Computed values

Li4AsF [Cmc21]; HSE06; calculated smallest direct band-gap energy E$_g$,dir 2.79 eV; calculated SOC-corrected band gap 2.59 eV
triclinic NiV$_2$O$_6$; r2SCAN+U; calculated smallest direct band-gap energy E$_g$,dir 2.25 eV
Ga4GeSb2Te [I-42m]; GW (G0W0 from r2SCAN); calculated smallest direct band-gap energy E$_g$,dir 0.92 eV; quasi-particle pole strength at the valence band top 0.76; Z$_{CBM}$ 0.76; calculated SOC-corrected band gap 0.72 eV; calculated spin-orbit-corrected direct band-gap energy 0.72 eV
Tl$_2$ZrI$_4$Cl$_2$ [C2/m, no. 12]; HSE06; calculated smallest direct band-gap energy E$_g$,dir 2.53 eV; calculated SOC-corrected band gap 2.43 eV; calculated spin-orbit-corrected direct band-gap energy 2.43 eV
CuGaBrCl$_3$ [P1, no. 1]; HSE06; calculated smallest direct band-gap energy E$_g$,dir 3.73 eV; calculated SOC-corrected band gap 3.69 eV
ZnSiP$_2$ [P$\bar{4}$m2, no. 115]; HSE06; calculated smallest direct band-gap energy E$_g$,dir 1.46 eV; vs lab value: ZnSiP2 (I-42d): smallest direct gap 2.96 eV (298 K)
wulfenite (PbMoO4) [I41/a], on the r2SCAN structure; G0W0 from HSE06; calculated smallest direct band-gap energy E$_g$,dir 4.76 eV
K3YTa2O8 [P-3m1]; HSE06; calculated smallest direct band-gap energy E$_g$,dir 5.93 eV; calculated SOC-corrected band gap 5.86 eV; calculated spin-orbit-corrected direct band-gap energy 5.89 eV
CaIrO3-type Al$_2$O$_3$ [Cmcm, no. 63]; r2SCAN0; calculated smallest direct band-gap energy E$_g$,dir 8.18 eV; crystal density 4.23 g/cm3; E$_{hull}$ (compound itself excluded from the hull) 302 meV/atom; vs lab value: Al2O3 (phase not stated): density 3.98 g/cm³; Al2O3 (α, R-3c): band gap 8.8 eV (direct)
ZnCr$_2$ZrSe$_6$ [Pmc2$_1$, no. 26]; r2SCAN+rVV10; calculated smallest direct band-gap energy E$_g$,dir 0.42 eV
InAlI4 [P21/m]; r2SCAN+rVV10; calculated smallest direct band-gap energy E$_g$,dir 3.01 eV; calculated SOC-corrected band gap 2.90 eV
KSbF$_5$ [Cm, no. 8]; HSE06; calculated smallest direct band-gap energy E$_g$,dir 5.05 eV; calculated SOC-corrected band gap 4.71 eV; calculated spin-orbit-corrected direct band-gap energy 5.05 eV
TlAlTe$_2$ [I4/mcm, no. 140]; HSE06; calculated smallest direct band-gap energy E$_g$,dir 1.01 eV
ordered Mg$_{0.5}$Hg$_{0.5}$SiAs$_2$ [I$\bar{4}$, no. 82]; HSE06; calculated smallest direct band-gap energy E$_g$,dir 1.49 eV; calculated SOC-corrected band gap 1.42 eV; crystal density 5.10 g/cm3; E$_{hull}$ (compound itself excluded from the hull) 7 meV/atom
C4H4Li2O6 [P21/c]; HSE06; calculated smallest direct band-gap energy E$_g$,dir 6.22 eV; calculated SOC-corrected band gap 6.22 eV
BiInO3 [Pbam], no spin; r2SCANh; calculated smallest direct band-gap energy E$_g$,dir 3.92 eV; crystal density 8.70 g/cm3
C12H15ClN4O3 [P-1]; HSE06; calculated smallest direct band-gap energy E$_g$,dir 2.65 eV; calculated SOC-corrected band gap 2.65 eV
ordered Sn$_{0.1}$Ge$_{0.9}$ [P2$_1$, no. 4]; HSE06; calculated smallest direct band-gap energy E$_g$,dir 0.32 eV; calculated SOC-corrected band gap 0.20 eV; vs lab value: Sn0.1Ge0.9 (alloy, Fd-3m): smallest direct gap 0.53 eV (film, 59 nm, 82 K, photovoltage spectroscopy)
C$_{17}$H$_{11}$NO$_4$ [P$\bar{1}$, no. 2]; HSE06; calculated smallest direct band-gap energy E$_g$,dir 4.00 eV; calculated SOC-corrected band gap 3.98 eV
SiI$_4$ [Pa$\bar{3}$, no. 205]; HSE06+D3; calculated smallest direct band-gap energy E$_g$,dir 3.68 eV
LiBa3NbO6 [R-3c]; HSE06; calculated smallest direct band-gap energy E$_g$,dir 4.57 eV; calculated SOC-corrected band gap 4.57 eV
CaC$_2$-II; HSE06; calculated smallest direct band-gap energy E$_g$,dir 4.03 eV
NaYbP2S6 [P-1]; PBE0; calculated smallest direct band-gap energy E$_g$,dir 2.41 eV
Na$_6$ZnSi$_2$ [C2/m, no. 12]; HSE06; calculated smallest direct band-gap energy E$_g$,dir 0.42 eV; calculated SOC-corrected band gap 0.26 eV
BaAgTeF [P4/nmm, no. 129]; HSE06; calculated smallest direct band-gap energy E$_g$,dir 2.44 eV
NiWO4 [P2/c]; HSE06; calculated smallest direct band-gap energy E$_g$,dir 4.06 eV; calculated SOC-corrected band gap 3.93 eV; vs lab value: band gap 2.97 eV (wolframite); NiWO4 (P2/c): smallest direct gap 3.0 eV (nanostructure, UV-Vis-NIR absorbance)
Sr2CoMoO6 [No. 12]; HSE06; calculated smallest direct band-gap energy E$_g$,dir 2.59 eV
ZrCl$_4$ [Pca2$_1$, no. 29]; HSE06; calculated smallest direct band-gap energy E$_g$,dir 4.85 eV; calculated SOC-corrected band gap 4.84 eV
Rb$_2$LiNp$_2$Se$_6$ [C2/m, no. 12]; r2SCAN+rVV10; calculated smallest direct band-gap energy E$_g$,dir 0.62 eV; calculated SOC-corrected band gap 0.58 eV
Sc2Zr2O7 [C2/m]; GW (G0W0 from r2SCAN); calculated smallest direct band-gap energy E$_g$,dir 6.59 eV; quasi-particle pole strength at the valence band top 0.76; Z$_{CBM}$ 0.82; calculated SOC-corrected band gap 6.57 eV; calculated spin-orbit-corrected direct band-gap energy 6.59 eV
Ba2InSbSe5 [Cmc21]; AM05; calculated smallest direct band-gap energy E$_g$,dir 1.26 eV
CsNp$_2$Cl$_6$ [C2/m, no. 12]; r2SCAN+rVV10; calculated smallest direct band-gap energy E$_g$,dir 0.50 eV